Task: give the experimental result for IrO2 (rutile, P42/mnm, Z = 2).
Answer: unit cell volume 63.85 Å³

Q: What unit cell volume has been measured for SmH2 (fluorite, Fm-3m, Z = 4)?
A: 155.2 Å³.

Task: give the experimental result for PtTe (NiAs type, P63/mmc, Z = 2).
Answer: unit cell volume 79.71 Å³

Task: give the experimental result for SnNLa3 (cubic antiperovskite, Pm-3m, 5 atoms per cell).
Answer: unit cell volume 132.2 Å³

Q: What unit cell volume has been measured for Na2UMo2O10 (P212121, Z = 4, diffraction)?
A: 983.5 Å³.

Task: give the experimental result for MgCu2 (C15, Fd-3m, 24 atoms per cell).
Answer: unit cell volume 348 Å³

Task: give the experimental result for Au2PbP2 (Cmcm, Z = 4, X-ray diffraction).
Answer: unit cell volume 412.9 Å³

Q: What unit cell volume has been measured for C6H5O5NS (P-1, 36 atoms per cell, 293 K, diffraction)?
A: 376.7 Å³.

Task: give the experimental result for Th2S3 (Pnma, 20 atoms per cell, diffraction).
Answer: unit cell volume 472.2 Å³

Q: What unit cell volume has been measured for NbC (face centered cubic, Fm-3m, 8 atoms per cell)?
A: 89.31 Å³.

Task: give the experimental result for SnO2 (cassiterite, P42/mnm, 6 atoms per cell).
Answer: unit cell volume 70.36 Å³

Q: What unit cell volume has been measured for Hg3S2ICl (C2/m, 56 atoms per cell, diffraction)?
A: 1543 Å³.

Q: What unit cell volume has been measured for Cu2Mo3H8C6N6O10 (P-1, Z = 2, 293 K, diffraction)?
A: 801.6 Å³.

Q: What unit cell volume has been measured for Cs3Sb (Fm-3m, Z = 4, powder, X-ray diffraction)?
A: 773.6 Å³.

Task: give the experimental result for Cd (hcp, P63/mmc, 2 atoms per cell, 298 K).
Answer: unit cell volume 42.86 Å³

Task: give the experimental result for PuSi (Pnma, 8 atoms per cell, diffraction).
Answer: unit cell volume 174.8 Å³

Task: give the experimental result for PtTe2 (CdI2 type, P-3m1, Z = 1, single crystal).
Answer: unit cell volume 73.16 Å³

Q: What unit cell volume has been measured for Mo3Re2C (P4132, Z = 4, X-ray diffraction)?
A: 322.8 Å³.

Task: give the experimental result for Ge3Bi2O9 (P63/m, Z = 2, diffraction).
Answer: unit cell volume 416 Å³

Task: give the experimental result for RbLiBr2 (Cmcm, Z = 4, X-ray diffraction).
Answer: unit cell volume 505 Å³

Q: What unit cell volume has been measured for PdMnSb (C1b, F-43m, Z = 4, x-ray analysis)?
A: 241.9 Å³.

Task: give the experimental result for LiAg (Pm-3m, Z = 1, diffraction).
Answer: unit cell volume 31.79 Å³

Q: What unit cell volume has been measured for YPb3 (Pm-3m, Z = 1, diffraction)?
A: 111.6 Å³.

Q: What unit cell volume has been measured for AsI3 (DO5, R-3, hexagonal axes, Z = 6)?
A: 957.2 Å³.

Q: What unit cell volume has been measured for K2NaCrF6 (Fm-3m, 40 atoms per cell, 293 K, diffraction)?
A: 566.6 Å³.

Task: give the experimental result for PtAs2 (sperrylite, pyrite type, Pa-3, Z = 4, X-ray diffraction).
Answer: unit cell volume 209.6 Å³

Task: give the experimental result for ErAsO4 (zircon, I41/amd, 24 atoms per cell).
Answer: unit cell volume 309.3 Å³

Task: give the experimental result for BaWO4 (scheelite, I41/a, Z = 4).
Answer: unit cell volume 400.2 Å³

Task: give the experimental result for BiClF8 (P-1, Z = 2, diffraction).
Answer: unit cell volume 308.7 Å³

Task: give the experimental result for Ba8Ag6Ge40 (clathrate type I, Pm-3n, 54 atoms per cell, 298 K).
Answer: unit cell volume 1276 Å³

Q: What unit cell volume has been measured for FeS2 (pyrite, Pa-3, Z = 4)?
A: 158.2 Å³.

Task: give the experimental result for LaH18C3S3O18F9 (P63/m, 104 atoms per cell, diffraction).
Answer: unit cell volume 1262 Å³